{"formula": "GeSb4Te7 (hexagonal layered 12-layer stack, P-3m1, 12 atoms per cell, powder X-ray diffraction)", "source": "measured", "unit cell volume [Å³]": 370.5}